Simulation summary

We ran r2SCAN+rVV10 on NaTaN2 [R-3m] and found that its crystallographic density D_x is 8.18 g/cc, its formation energy with respect to competing phases is -174 meV/atom and its atomization energy per atom is 5.93 eV atom⁻¹.
We ran MACE-MPA-0+D3(BJ) (machine-learned potential) on an isolated sheet of BiAlS3 [P3m1] (3 layers thick) and found that its cleaving energy is 0.30 J/m^2.
We ran r2SCAN+U on Y2CoTiO6 [P21/c] and found that its average volume per atom is 11.4 Å³/atom.
When rutile tin dioxide [P42/mnm] (biaxially strained by -1% in the (001) plane) is calculated with PBEsol+D3, the average volume per atom is 12.3 Å³/atom. When unstrained SnO2 (P42/mnm) is measured, the volume is 11.92 Å³/atom (diffraction).